DFT results

DFT-r2SCAN predicts that CaIrSn3 (I4mm) has a Fermi-level density of states g(EF) in the presence of SOC of 0.36 per eV per atom.
rSCAN predicts that MgPd3Cu2 (P-3m1, No. 164) (+1.5% isotropic strain within the (10-10) plane) has an electronic density of states near the Fermi level (within about 0.2 eV) of 0.205 states/eV per atom, an E_strained − E_unstrained of 3.998 meV atom⁻¹ and an average in-plane stress (tensile positive) of 3.121 GPa.
r2SCAN shifted to the HSE06 gap predicts that CsNaBiF6 (P-31c, No. 163) has a n∞ of 1.48, an ε∞ of 2.19, a n at 589 nm of 1.50 and a birefringence in the long-wavelength limit of 0.008.
r2SCAN+U+rVV10 gives CsTi2Cl7 (P21/m, No. 11) (T = 600 K) a median heat-carrier speed in the most thermally conductive direction of 1.3 km s⁻¹ and a median τph (heat carriers, highest-κ direction) of 1.1 ps.
r2SCAN+D3(BJ) predicts that CN6O (Pnma, No. 62) (under an applied pressure of 2 GPa) has a volume per atom of 11.5 Å³ per atom. In the lab, CN6O (Pnma) at ambient pressure shows a volume of 13.58 Å³/atom (150 K, diffraction).
DFT-r2SCAN predicts that Cs3Ag3Bi2 (Cmce, No. 64) has a net magnetization of 0.00 Bohr magnetons per atom.
DFT-r2SCAN predicts that Mg6ZrO8 (Fm-3m, No. 225) has a Froehlich coupling parameter of the electron polaron of 1.89, an electron polaron stabilization energy of 157 meV, an effective mass of the electron polaron of 0.56 m₀ and an effective LO phonon energy ħω_LO of 81 meV.
DFT-r2SCAN predicts that SrCdB2O5 (C2/c) has an elastic constant C11 of 158 GPa, an elastic constant C12 of 76.0 GPa, an elastic constant C13 of 68.4 GPa, an elastic constant C22 of 138 GPa, an elastic constant C23 of 59.1 GPa and an elastic constant C33 of 149 GPa.
DFT-HSE06 predicts that the (10-1) facet of Ag2Cr2O7 (P-1, No. 2) (terminated by O (out of CrO), with O, O, Cr (out of CrO) and CrO beneath, from the bulk band edges) has an E_vac − E_VBM of 8.18 eV.
DFT-r2SCAN gives CsKLiH3 (P21/m, No. 11) an E_hull of 55 meV atom⁻¹, a cohesive energy per atom of 1.98 eV/atom and a ρ of 2.14 g/cm3.
PET-OMat-S (machine-learned potential) predicts that Cu2Ni3Sn2 (C2/m, No. 12) (+1.5% isotropic strain within the (001) plane) has an E_strained − E_unstrained of 3.497 meV atom⁻¹ and an average in-plane stress (tensile positive) of 2.295 GPa.
DFT-r2SCAN gives YAgGa (C2/m, No. 12) an E_f of -0.54 eV/atom.
r2SCAN+SOC gives electrons in the conduction band of MgHg2Te3 (Cmc21, No. 36) (remark: The undoped crystal's own electrons and holes change the coefficient by 10 μV/K or more up to 10¹⁸ per cm³ at 900 K, and the second set's often at heavier doping and lower temperature too. Those values hang on the gap, and on giving electrons and holes the same relaxation time. r2SCAN usually makes a gap too narrow. HSE06 gives these bands a gap of 0.83 eV) a Seebeck coefficient S at T = 900 K and doping concentration 1e+18 cm⁻³ of -276 μV/K and a Seebeck coefficient S at T = 900 K and doping concentration 1e+19 cm⁻³ of -154 μV/K.
r2SCAN+rVV10 gives InSbF4 (P21/c, No. 14) a magnitude of e²qQ/h at the Sb site of 451 MHz and a highest nuclear quadrupole resonance frequency of antimony of 135 MHz.
DFT-r2SCAN predicts that KCu2(SO4)2(OH)2 (C2/m) (remark: without LO-TO splitting) has an ω_max(Γ) of 3619 cm⁻¹.
r2SCAN+rVV10 gives Cu2C4N2H3SCl (P-1, No. 2) an E_f of -0.09 eV/atom.
r2SCAN+rVV10 predicts that CrPSe4 (C2/m, No. 12) has a cV(298 K) of 0.342 J/g·K.
r2SCAN+rVV10 gives RbAg2ICl6 (P1, No. 1) an average net Bader charge per Rb atom of 0.87 e, an average net Bader charge per Ag atom of 0.60 e, an average net Bader charge per I atom of 1.10 e and an average net Bader charge per Cl atom of -0.53 e.
r2SCAN+rVV10 predicts that cubic zinc gallate (111) deposited on α-BiTaO4(010) has a work of separation of 2.40 J/m^2, a minimum atom–atom distance between film and substrate of 1.75 Å and an interfacial dipole shift of 0.234 eV.
r2SCAN+U predicts that Sr3CaMnO6 (R-3c, No. 167) has a density-of-states mass of conduction electrons of 14 m₀, a conduction band effective density of states Nc at room temperature of 1.3e+21 cm⁻³, an energy separation to the next conduction band of the same spin of 0.00 eV, a valence-band hole effective mass of 14 m₀, a DOS effective mass m*_DOS (holes) of 9.8 m₀ and an effective density of states for holes at room temperature of 7.7e+20 cm⁻³.
DFT-r2SCAN predicts that Al3PAs2 (I-4m2) (+0.8% biaxial strain in the (110) plane) has a lowest optical-branch frequency at the BZ center (negative for an imaginary mode) of 102.0 cm⁻¹, an average lattice thermal conductivity at room temperature of 55.52 W/(m·K), a 300 K lattice thermal conductivity (LTC) transverse to the c axis of 61.86 W/(m·K) and a κl,avg (300 K, no isotope scattering) of 55.52 W/(m·K).
r2SCAN+U predicts that CaV4O8 (C2/m, No. 12) has a mean Bader basin volume V_Bader of Ca of 13.2 Å^3, a mean Bader basin volume V_Bader of V of 7.3 Å^3 and a mean Bader basin volume V_Bader of O of 14.9 Å^3.
DFT-r2SCAN gives KZnScS3 (Cmcm, No. 63) a Vzz at the K nucleus of 0.78 ×10²¹ V/m², a η of the EFG at K of 0.49, a magnitude of e²qQ/h at the K site of 1.14 MHz, a highest nuclear quadrupole resonance frequency of potassium of 0.594 MHz, a Vzz at the Zn nucleus of -3.44 ×10²¹ V/m² and a η of the EFG at Zn of 0.21.
DFT-r2SCAN gives Y2Ag2In3 (C2/m, No. 12) a N(EF) of 0.39 per eV per atom.